First-principles data

At the r2SCAN+rVV10 level, BrCl₄Cu [C2/c] shows an energy above hull of 71 meV/atom, a cohesive energy of 2.22 eV/atom and a density of 2.83 g/cm³.
At the DFT (r2SCAN) level, the (011̄3) face of C₂HfTi₂ [P3̄m1] shows a work function of 3.51 eV.
At the DFT (r2SCAN) level, ordered Na₀.₈Li₀.₂Cl [C2/m] shows a r2SCAN gap without the coupling of 6.12 eV.
According to r2SCAN+rVV10, Rh (111) on a Pd₂Si (0001) (Fe2P type) substrate (remark: this method failed its lab check) has a work of separation of 3.62 J/m², a work of adhesion (at most twice the metal's surface energy) of 3.62 J/m² and a contact angle of 69 degrees.
According to DFT (r2SCAN), SrPtZnAl [R3m] has a states at Fermi level with spin-orbit coupling of 0.37 per eV per atom.
According to PET-OMat-S (machine-learned potential), Co₇Ru₅ [P3m1] has a bulk modulus of 217 GPa.
At the hybrid DFT (HSE06) level, MnMoSe₄ [P6̄m2] shows an electronic permittivity of 12.6, a refractive index of 3.54, a birefringence of 1.195, a reflectance below the gap of 0.314 and an electronic polarisability of 23.6 Å³ per formula unit.
According to r2SCAN and r2SCAN+rVV10, Ba2SrTe3 [Immm] has an electronic permittivity of 5.39, an ionic permittivity of 5.66, a refractive index of 2.32, a birefringence of 0.004, a reflectance below the gap of 0.158 and an electronic polarisability of 35.0 Å³ per formula unit.
At the DFT (r2SCAN) level, LaYO3 [C2/m] shows a density of 6.075 g/cm³, a mean distance to the nearest neighbour of 2.301 Å, a lattice constant a of 13.58 Å, a lattice constant b of 3.839 Å, a lattice constant c of 6.540 Å and a β of the conventional cell of 117.8 °.
According to DFT (r2SCAN), C₆CuFeN₆Rb₂ [I4/mmm] has a net magnetic moment of 0.06 μB per atom.
At the r2SCAN+rVV10 level, the (100) face of GeHgK₂Te₄ [I4̄2m] shows a surface energy of 0.32 J/m².
At the DFT (r2SCAN) level, Fe₆Ge₆Ho [Cmcm] shows a formation energy of -0.22 eV per atom.
According to rev-vdW-DF2, Mo₃S₂Se₂Te₂ [P3m1] has a volume of 21.7 Å³ per atom.
According to r2SCAN+rVV10, BaCuLaS₂Se [Cmcm] (remark: without LO-TO splitting) has a highest zone-center phonon frequency of 265 cm⁻¹.
According to r2SCAN+rVV10, amorphous Y79Al16La5 oxide (remark: a learned potential made the glass) has an electronic dielectric constant of 3.80 and a static dielectric constant of 18.8.
According to hybrid DFT (HSE06), SrCu2O3 [Cmmm] (+1.2% shear strain between [001] and [010]) has a density of states within about 0.2 eV of the Fermi level of 0.192 states/eV per atom.
At the r2SCAN+rVV10 level, LaScSe₆Y₂ [R3] (at T = 300 K) shows a lattice thermal conductivity within one 100 nm grain (a) of 1.0 W/(m K), a lattice thermal conductivity within one 100 nm grain (b) of 1.0 W/(m K) and a lattice thermal conductivity within one 100 nm grain (c) of 1.3 W/(m K).
According to DFT (r2SCAN), Hf2Fe3Ru [P63/mmc] has a permittivity at 633 nm (ε1) of 0.14 and a permittivity at 633 nm (ε2) of 31.
According to DFT (r2SCAN), AgBi₂O₄ [P4/ncc] has a mean electron effective mass of 3.70 electron masses.
Experimentally, GeNiRh2 (phase not stated) has a saturation moment per atom of 0.142 μB (5 K). At the DFT (r2SCAN) level, GeNiRh₂ [Fmmm] shows a net magnetic moment of 0.32 μB per atom.
At the DFT (r2SCAN) level, Zr2GaSn [P21/m] shows a mean Bader basin volume (Zr) of 16.9 Å³, a mean Bader basin volume (Ga) of 22.4 Å³ and a mean Bader basin volume (Sn) of 28.1 Å³.
At the hybrid DFT (HSE06) level, AlHSnSr [P3m1] shows a formation energy of -0.51 eV per atom.
According to r2SCAN+rVV10, Zn on the Ag site in a sheet of Ag₂Cl₆Hf (1-in-8 replacement) has a net spin moment of the cell of 1 μB and a largest spin moment on one atom of 0.155 μB.
At the r2SCAN+rVV10 shifted to the HSE06 gap level, C13H15BrF4N2 [Cc] shows an onset of direct absorption at 1 per μm of 4.20 eV, a theoretical onset above band gap of 0.07 eV, an onset of direct absorption at 10 per μm of 5.14 eV, a direct absorption at 589 nm of 0.00 per μm and an efficiency of an ideal solar cell 0.5 μm thick by direct absorption of 0.0 %.
At the hybrid DFT (HSE06) level, the (010) face of BPt₂ [Pnnm] (13.9 Å thin film) shows a work function of 5.02 eV.
According to HSE06 + spin-orbit coupling, the In₀.₁₂₅Al₀.₅₆₂₅Ga₀.₃₁₂₅N–In₀.₁₂₅Ga₀.₈₇₅N heterointerface on GaN(101̄0) has an electron barrier from the first layer into the second of -0.481 eV, a theoretical first layer's gap of 3.71 eV and a theoretical second layer's gap of 2.77 eV.
According to DFT (r2SCAN), the (110) surface of Ti5MoRu4 [P4/mmm] (8.6 Å film) has a mean distance to the nearest neighbour of 2.590 Å, a distance between the film's outermost nuclei of 6.758 Å and a shortest distance between two atoms of 2.523 Å.
As measured, Al4Bi2O9 (Pbam) has a bulk modulus of 122 GPa (synchrotron powder XRD in diamond anvil cell). At the DFT (r2SCAN) level, Al₄Bi₂O₉ [Pbam] shows a bulk modulus of 122 GPa.
At the r2SCAN+D3(BJ) level, HfTe₈Ti₂Zr [P2/m] (superlattice with 1/1 periodicity) shows a density of states within about 0.4 eV of the Fermi level of 0.373 states/eV per atom.
At the r2SCAN+rVV10 level, InPu₂Te₆Tl₃ [C2/m] shows an energy above hull of 54 meV/atom, a cohesive energy of 3.48 eV/atom, a density of 7.92 g/cm³ and a formation energy with spin-orbit coupling of -0.751 eV/atom.
According to r2SCAN+U+rVV10, Cl₆K₂MgMn [R3̄m] has an electron mass (in the ab plane) of 7.3 m_e.
According to optB88-vdW, BaPd2Ga [R-3m] has a volume of 24.2 Å³ per atom.